We ran r2SCAN meta-GGA on rhombohedral Li₂Pb₂Te₃ (R3̄m, No. 166) and found that its calculated band gap is 1.57 eV.
When layered perovskite Sr2MoO4 (I4/mmm) is calculated with r2SCAN meta-GGA, the calculated band gap is 0.00 eV. Experiment gives it a band gap of 0 eV (a metal, no gap).
When antifluorite K₂Te is calculated with PBE+D3, the calculated band gap is 2.22 eV.
When fluorite CdF₂ (Fm3̄m, No. 225) is calculated with GW (G₀W₀@PBE), the calculated band gap is 5.48 eV. In experiments on it, the band gap is 8.0 eV (approximate value).